First-principles data

Crystal  Space group  System  Method  Remark  Result  experimental value
SnPb2ClF5  Cm, No. 8  -  r2SCAN+rVV10  -  static k value 49.9  -
SrMg2As2  P-3m1  -  GW (G0W0@HSE06)  -  theoretical E_gap 2.51 eV  -
Ir3FeY2  R-3m, No. 166  -  r2SCAN  -  volumetric mass density 12.81 g/cc; decomposition energy (negative if stable) -24 meV/atom; cohesive energy 6.49 eV per atom; density of states at the Fermi level 0.49 per eV per atom  -
HgCuSeCl  Pbam, No. 55  -  PBE  -  E_f -0.37 eV per atom  -
Au2Li2I5Br3  P1, No. 1  spin polarisation off  r2SCAN+rVV10  -  E_f -0.59 eV per atom  -
TlNb3S6  P-62m  -  r2SCAN  -  E_f -1.20 eV per atom  -
TlSe (thallium monoselenide)  Fm-3m, No. 225  -  r2SCAN, for the best-conducting or the mean polarisation  -  ħω at interband Im ε = 1 (best-conducting or mean polarization) 1.34 eV; lowest plasmon energy (best-conducting or mean polarization) 1.40 eV  -
FeOF (iron oxyfluoride)  P4/mbm, No. 127  -  r2SCAN+U  -  max. atomic moment 3.83 Bohr magnetons; μ_0M 0.00 T; energy change from FM to the most stable non-FM ordering -265 meV per magnetic atom  FeOF (P42/mnm): ordered moment = 4.8 μB (for Fe, 4.2 K)
BaB2O4 (BBO)  C2, No. 5  -  r2SCAN  -  high-frequency dielectric constant 2.70  -
Fe3MoSr4O12  P4/mmm, No. 123  uniaxial strain ε = +1.5% along [100]  PBEsol  -  magnetization M 0.51 μB/atom  -
RbSrBiO3  P-3  -  r2SCAN  -  E_f -1.96 eV per atom  -
TbKTe2  R-3m, No. 166  -  r2SCAN+rVV10  -  E_f -1.67 eV per atom  -
Ni3Y3C2  P-4m2, No. 115  -  PBEsol, Reuss's bound at 300 K  -  PBEsol-calculated K_Reuss at 300 K 114.5 GPa  -
Ag2RuMgSc  I4mm, No. 107  -  r2SCAN  -  E_f -0.26 eV per atom  -
fluorite-type platinum dialuminide  -  -  EAM (force field)  -  softest optical mode frequency at q = 0 (negative if unstable) 214.8 1/cm  -
MoWTe3Se  Pm, No. 6  -  r2SCAN, averaged at 300 K  -  ⟨m_h*⟩ 1.91 mₑ  -
ScLaSiH  I4/mmm, No. 139  -  r2SCAN  -  theoretical E_gap 0.00 eV  -
GaZnLi2  P63/mmc, No. 194  -  r2SCAN+rVV10  -  volumetric mass density 3.74 g/cc; decomposition energy (negative if stable) 107 meV/atom; cohesive energy 2.20 eV per atom; density of states at the Fermi level 0.43 per eV per atom  -
Gd2CBr  P63/mmc, No. 194  -  r2SCAN+rVV10  -  volume per atom 21.2 Å^3/atom  -
La2BaO4  Cmcm, No. 63  -  r2SCAN  -  volumetric mass density 6.18 g/cc; decomposition energy (negative if stable) 39 meV/atom; cohesive energy 6.43 eV per atom  -
ZB indium phosphide  -  uniaxial strain ε = -1.2% along [111]  PBEsol  -  bulk modulus B_0 68 GPa  unstrained InP (F-43m): bulk modulus = 71 GPa (from measured elastic constants)
Sn3Zn6La2  P-62m, No. 189  -  LAK  doubtful: it includes the strain energy of another functional's geometry  E_f -0.34 eV per atom  -
Ta3NbN4O4  Cm  +3% biaxial strain in the (001) plane, other dimensions held  PBEsol  doubtful  direction-averaged hole mass m_h (harmonic mean) 2.083 mₑ  -
SiTiC  Cmmm, No. 65  -  PET-MAD-S 1.6 (machine-learned potential)  -  softest optical mode frequency at q = 0 (negative if unstable) -229.6 1/cm  -
rhombohedral perovskite cesium germanium chloride  -  -  HSE06  -  high-frequency dielectric constant 3.16; lowest zone-center optical phonon frequency 26 1/cm; highest optical phonon frequency for q → 0 including the nonanalytic term 304 1/cm; average polar-mode frequency ⟨ω⟩ 31 1/cm  -
Rh5Ca2B4  Fmmm, No. 69  -  PBE  -  E_f -0.62 eV per atom  -
YCu  Pm-3m  -  r2SCAN  -  E_f -0.22 eV per atom  formation enthalpy = -39 kJ/mol
Nb4MoFeB2  I4/mcm  -  r2SCAN  -  volume per atom 13.8 Å^3/atom  -
B2AsSb  R3m  -  PBEsol  -  volume per atom 15.7 Å^3/atom  -
corundum (alumina)  -  -  a calculation of effective masses (r2SCAN on HSE06's structure, without spin-orbit coupling)  -  smallest principal effective mass of holes 2.20 mₑ; effective hole mass m_h* along the direction of largest mass 4.65 mₑ; vertical energy spacing from the valence band edge to the next band below 0.05 eV; smallest vertical gap to the next band up among states near the conduction band edge 2.88 eV; minimum splitting between the top two valence bands near the VBM 0.00 eV  -
GaBPSb  P3m1, No. 156  uniaxial strain ε = -4.5% along [0001]  PBE  -  theoretical E_gap 0.43 eV  -
SmMnCoSiC  Amm2  -  r2SCAN  4f moments left out  max. atomic moment 2.10 Bohr magnetons; μ_0M 0.00 T; absolute spin polarisation at the Fermi level 0.0 %; energy change from FM to the most stable non-FM ordering -9 meV per magnetic atom  -